Computed values

| Formula | Space group | Functional | Volume per atom [A^3/atom] | measured |
|---|---|---|---|---|
| Li$_4$GaOsO$_6$ | C2, no. 5 | r2SCAN | 8.9 | - |
| bct silicon | I4/mmm, no. 139 | GFN1-xTB (tight binding) | 23.1 | Si (Fd-3m): volume 20.02 Å³/atom (300 K, diffraction) |
| CuMgF$_4$ | I4/mcm, no. 140 | r2SCAN | 10.4 | - |
| BaSr$_2$CuF$_8$ | P$\bar{1}$, no. 2 | r2SCAN+U | 16.3 | - |
| wurtzite ZnTe | P63mc | LDA | 26.7 | volume 27.59 Å³/atom (diffraction) |
| C$_{10}$H$_{18}$N$_8$NiO$_2$ | P$\bar{1}$, no. 2 | r2SCAN+rVV10 | 8.3 | volume 8.68 Å³/atom (100 K, diffraction) |
| rhombohedral Na₃MnH₆ | R-3 | PET-OMat-S (machine-learned potential) | 10.9 | - |
| Ca$_3$In$_2$O$_4$ | P$\bar{3}$m1, no. 164 | r2SCAN | 16.5 | - |